composition	value (lab-measured) [cal/g-atom]
Ag (Fm-3m, 1200 K): Enthalpy of mixing of the fcc Ag-Pd solid solution with 70 at.% Pd at 1200 K, per mole of alloy atoms, from pure solid Ag and Pd (negative is exothermic)	-850